Calculated properties

formula	space group	system	method	remark	result	lab value
Be2CaAs2	P-3m1	-	HSE06	-	computed Eg^dir 2.10 eV	-
Sr2VO5H	P21/c	-	HSE06	-	computed bandgap 5.47 eV	-
MgSe2O5 (magnesium diselenite)	Pbcn	-	HSE06	-	computed Eg^dir 4.38 eV	-
SrAc2SeF6	P-3m1	-	r2SCANh	-	mean atomic volume 17.9 A^3/atom	-
ordered Cs0.25K0.75H	Pm-3m	-	PET-OMAD-S (machine-learned potential)	-	K0 8 GPa	-
Pb2Bi2Te5	P-3m1	-	r2SCAN+rVV10	-	total magnetic moment per atom 0.00 μB/atom	-
GaAl2P3	I-4m2	-	PBEsol	without LO-TO splitting	highest-frequency Γ mode without LO–TO splitting 448 cm^-1	-
GaInSc2N4	Cmmm	-	AM05	-	mean atomic volume 11.2 A^3/atom	-
PtBa2	R-3m	-	r2SCAN+rVV10	-	solar absorptance αs (flat surface) 56 %; localized surface plasmon resonance quality factor −ε1/ε2 at 1064 nm 0.22; reflectance at 1064 nm 54 %; light transmittance τv of a layer of thickness 10 nm under daylight illumination 54 %; reflectance difference between polarizations at 1064 nm 6 points; ωp,mid/ωp,max (principal values) 0.98	-
L21 AlRu2Nb	-	-	LDA	-	N(E) within ~0.2 eV of EF 0.092 states/eV per atom	-
MgO (magnesium monoxide)	-	-1% biaxial strain parallel to (110)	rigid-ion Morse (force field)	-	mean atomic volume 9.4 A^3/atom	unstrained MgO (Fm-3m): volume 9.34 Å³/atom (diffraction)
Si, doped with 10^18.8 cm⁻³ B, grown at 610 °C with 10^0 bar of hydrogen	-	-	r2SCAN	-	log₁₀(p/cm⁻³) 18.80; acceptor level above the valence band maximum 0.0274 eV; dopant supersaturation 0.00741 eV	-
antifluorite dilithium sulfide	-	+3% shear deformation between [110] and [001]	PBEsol	-	G_VRH 33.54 GPa; Young's modulus (Voigt–Reuss–Hill average) 79.48 GPa; strain energy per atom 1.446 meV per atom; shear stress component 1.024 GPa; Poisson's ratio νH in the Hill approximation 0.185	-
CaBa5LiNaN2	Amm2	-	PBE	doubtful: it includes the strain energy of another functional's geometry	enthalpy of mixing ΔH_mix from the P-6m2 end members NaLiBa6N2 and NaLiCa6N2 9.862 meV per atom	-
YAu2	I4/mmm	on the lattice of ScAu2	LDA	without LO-TO splitting	highest-frequency Γ mode without LO–TO splitting 223 cm^-1	-
CrRb3O3	P63/mcm	-	r2SCAN	-	crystal density 2.29 g/cm³; cohesive energy of the solid 3.69 eV atom⁻¹	-
AlB2-type NbB2	P6/mmm	-	PET-MAD-S 1.6 (machine-learned potential)	-	C44 195.8 GPa; Poisson's ratio νH in the Hill approximation 0.180; isotropic aggregate VP 7.798 km/s; polycrystalline shear wave velocity 4.873 km/s; θD from elastic constants 759.4 K	Debye temperature 701 K
InGd3Si	Cmmm	-	r2SCAN	-	crystal density 7.56 g/cm³; energy relative to competing phases 36 meV per atom; cohesive energy of the solid 4.45 eV atom⁻¹; electronic density of states at the Fermi level N(EF) 0.66 per eV per atom	-
UO2(OH)2·H2O	Ima2	-	r2SCAN+rVV10	-	enthalpy of formation -1.92 eV atom⁻¹	UO3(H2O)2 (phase not stated): formation enthalpy -1.935 eV/atom (298 K)
As-doped CdTe (10^16.8 cm⁻³) grown at 1000 °C with an anion share of 0.2	-	-	r2SCAN	-	log₁₀(p/cm⁻³) 17.68; acceptor level above the valence band maximum 0.0518 eV; log₁₀ of the solute saturation concentration in cm⁻³ 20.09; dopant supersaturation -1.33 eV	-
PdSbAs	P213	-	r2SCAN, from the Fermi surface	-	mean intraband plasma frequency 2.51 eV	-
ordered CuBr0.75Cl0.25	P-43m	-	r2SCAN	-	isotropic aggregate VP 3.610 km/s; polycrystalline shear wave velocity 1.478 km/s; θD from elastic constants 178.5 K	-
GeSi2O6	C222	-	r2SCAN	doubtful	directionally averaged hole effective mass (harmonic mean) 3.012 m0	-
ordered Cd0.5Zn0.5S	P-4m2	(001)-plane biaxial strain: +2.4%, cell clamped out of plane	PBEsol	-	strain energy per atom 9.315 meV per atom; mean in-plane stress σ∥ (positive = tensile) 3.187 GPa	-
NbNaS2	P63/mmc	uniaxial strain ε = -1% along [0001]	optB88-vdW	-	directionally averaged hole effective mass (harmonic mean) 0.640 m0	-
ThNBr	P4/nmm	-	r2SCAN	-	mean atomic volume 22.5 A^3/atom	-
VSe	P63/mmc	on the lattice of NiSe	PBEsol	-	wavenumber of the lowest-lying optical phonon at the Brillouin zone centre (negative if imaginary) 212.8 cm^-1	-
rock-salt barium monosulfide	Fm-3m	-0.8% biaxial strain parallel to (110)	vdW-DF-cx	-	strain energy per atom 1.155 meV per atom; mean in-plane stress σ∥ (positive = tensile) -0.719 GPa	-
Li2SrMg3	P6/mmm	-	r2SCAN	-	highest zone-centre vibrational wavenumber excluding the longitudinal-optical (LO) shift 350 cm^-1; lowest optical phonon frequency 85 cm^-1; in-phase vibration frequency of Sr and its periodic replicas 79 cm^-1	-
AlSrGeH	P3m1	-	r2SCAN+rVV10	-	total magnetic moment per atom 0.00 μB/atom	-
In3Ni2	P-3m1	-	r2SCAN	-	total magnetic moment per atom 0.00 μB/atom	-
TlAgS	Pnma	-	optB86b-vdW	-	mean atomic volume 23.6 A^3/atom	-